First-principles data

1. Sr2ScBiO6 (strontium scandium bismuth oxide) (R-3): PBEsol calculated minimum vertical band gap 2.211 eV
2. Sc2 Si1 Te1 (R-3m): HSE06 mean atomic volume 23.0 Å³ per atom
3. PtGeS (P213), carriers: both: PBEsol, with HSE06's band energies hole mobility μh along the most favorable axis, calculated with full matrix elements 430 cm²/(V s), μ(m*_DOS/m0)^(3/2) for holes 590 cm²/(V s), hole momentum relaxation time 84 fs, thermopower magnitude at a hole density of 10¹⁸ cm⁻³ from the same model 470 μV/K, relative contribution of acoustic modes to the resistivity of holes, to the nearest 5% 5 %, density of states effective mass m*d of holes from HSE06 bands 1.25 m_e
4. Ba-Pt-Cu compound Ba2Pt5Cu5 (Pmmm): r²SCAN ε2^inter(3 eV) 13, ε2^inter(5 eV) 6.1
5. MgInGaTe4 (I-4): r²SCAN + spin-orbit coupling intrinsic a-axis thermopower at 900 K -157 μV/K, thermoelectric power of the undoped crystal parallel to the c axis at 900 K 192 μV/K
6. YAlC (yttrium aluminum carbide) (Cmcm): HSE06 + spin-orbit coupling electrical conductivity per relaxation time σ/τ of the undoped material at 300 K 170 ×10¹⁸ per Ω m s, electrical conductivity per relaxation time σ/τ of the undoped material at 600 K 160 ×10¹⁸ per Ω m s, electrical conductivity per relaxation time σ/τ of the undoped material at 900 K 160 ×10¹⁸ per Ω m s
7. Ba2 Ge1 Se4 (Ama2): optB88-vdW calculated minimum vertical band gap 1.999 eV
8. CdVO3 (cadmium vanadium oxide) (Pnma): r²SCAN+U electric field gradient (EFG) Vzz at cadmium nuclei 10.1 ×10²¹ V/m², Cd quadrupolar asymmetry parameter ηQ 0.03, electric field gradient (EFG) Vzz at vanadium nuclei 9.14 ×10²¹ V/m², V quadrupolar asymmetry parameter ηQ 0.43, modulus of the vanadium nuclear quadrupole coupling e²Qq/h 11.5 MHz, max. NQR freq. (V) 2.42 MHz
9. Th-Al compound ThAl3 (P63/mmc): r²SCAN Th 6d partial density of states at the Fermi level per eV per Th atom 0.55, Th 5f partial density of states at the Fermi level per eV per Th atom 0.59, Al 3p partial density of states at the Fermi level per eV per Al atom 0.26
10. F1 I5 Pa1 Rb2 (I4mm): r²SCAN+rVV10 mn* parallel to the (001) plane 5.1 m_e
11. YCuSb2 (yttrium copper antimonide) (P4/nmm): r²SCAN unit-cell parameter a 4.268 Å, lattice parameter c 10.05 Å, density ρ 7.184 g cm⁻³, mean nearest-neighbor separation 2.874 Å, smallest interatomic separation 2.653 Å [experiment: a = 4.258, c = 9.893 Å (polycrystal, X-ray powder diffraction refinement)]
12. Ta-Nb-Mn compound Ta3NbMn4 (Pmmm): r²SCAN CIELAB lightness L* 82, CIELAB a* (+ red, − green) -1, colour coordinate b* -1, metric chroma C*ab 1
13. RhPS (P213): r²SCAN shifted to the HSE06 gap optical absorption coefficient for vertical transitions at a wavelength of 589 nm 0.00 per μm, ideal PCE at 0.5 μm absorber thickness (direct transitions only) 11.4 %
14. kukharenkoite-(La) (Ba2La(CO3)3F): r²SCAN (remark: without LO-TO splitting) highest Γ-point phonon frequency 1507 cm^-1
15. Nb-V-Mo compound Nb2V3Mo3 (Immm): r²SCAN average Bader volume of Nb 16.2 Å^3, average Bader volume of V 11.4 Å^3, average Bader volume of Mo 18.4 Å^3
16. MgCuZn4 (Pmma): r²SCAN absorption cross section per particle volume (C_abs/V) for a small sphere immersed in water, 400 to 700 nm 8.8 μm²/μm³, absorption cross section per particle volume (C_abs/V) for a small sphere immersed in water, 700 to 1350 nm 3.0 μm²/μm³